BeZnSe2 (R3m), ε_biax = +1% in the (0001) plane
functional: PET-MAD-S 1.6 (machine-learned potential)
volume per atom: 20.2 Å3/atom

MgNiRh2B (P4/mmm)
functional: r²SCAN
volume per atom: 12.7 Å3/atom

Cs4EuBeTe4 (I222)
functional: GGA-PBE
volume per atom: 46.8 Å3/atom

Cr2O3(SO4)2 (P-1)
functional: r2SCAN+U
volume per atom: 11.8 Å3/atom

NaCl-type BaSe, uniaxial [110] strain of -0.5%
functional: PET-MAD-S 1.6 (machine-learned potential)
volume per atom: 36.5 Å3/atom
experimental value: unstrained BaSe (Fm-3m): volume 35.94 Å³/atom (diffraction)

Sr2NbMoO6 (P4/mbm)
functional: r²SCAN
volume per atom: 12.9 Å3/atom

Rh3Ag (P4/mmm)
functional: MACE-MPA-0 (machine-learned potential)
volume per atom: 15.0 Å3/atom

3C-SiC (F-43m), pressure: 10 GPa
functional: GGA-PBE
volume per atom: 10.2 Å3/atom
experimental value: SiC (F-43m) at ambient pressure: volume 10.35 Å³/atom (diffraction)

TlAgMgCl6 (P312)
functional: optB86b-vdW
volume per atom: 24.6 Å3/atom

tetragonal scheelite BiVO4 (I41/a)
functional: r²SCAN
volume per atom: 12.7 Å3/atom
experimental value: BiVO4 (Pbcn): volume 13.46 Å³/atom (diffraction)

LuPd2Pb (P63/mmc)
functional: r²SCAN
volume per atom: 20.4 Å3/atom

Ag3In (Pmm2)
functional: GGA-PBEsol
volume per atom: 17.8 Å3/atom
experimental value: Ag3In (Pm-3m): volume 17.79 Å³/atom (diffraction)

SrOs2O6 (C2/m)
functional: r²SCAN
volume per atom: 13.6 Å3/atom

ThTeSe (P2_13)
functional: r²SCAN
volume per atom: 33.9 Å3/atom

Rh2AlSi (Fm-3m)
functional: r²SCAN
volume per atom: 13.0 Å3/atom

HfTi3C4 (P4/mmm)
functional: BLYP
volume per atom: 11.2 Å3/atom

ZrSiS4 (P-1)
functional: r2SCAN+rVV10
volume per atom: 22.4 Å3/atom

ThC2 (P3_121)
functional: GGA-PBEsol
volume per atom: 15.0 Å3/atom
experimental value: ThC2 (C2/c): volume 14.69 Å³/atom (diffraction)

Cs2Po (P-62m)
functional: r2SCAN+rVV10
volume per atom: 54.5 Å3/atom

AgAl3As2Se2 (P-4m2)
functional: r²SCAN
volume per atom: 23.8 Å3/atom

K2Ta2O5 (P4_2/mmc)
functional: r²SCAN
volume per atom: 14.1 Å3/atom

WMn2B (I4/mcm)
functional: r²SCAN
volume per atom: 12.8 Å3/atom

MgMn5As4 (P-3m1)
functional: r²SCAN
volume per atom: 19.1 Å3/atom

Ca2TiTaN4 (R-3m)
functional: r²SCAN
volume per atom: 11.8 Å3/atom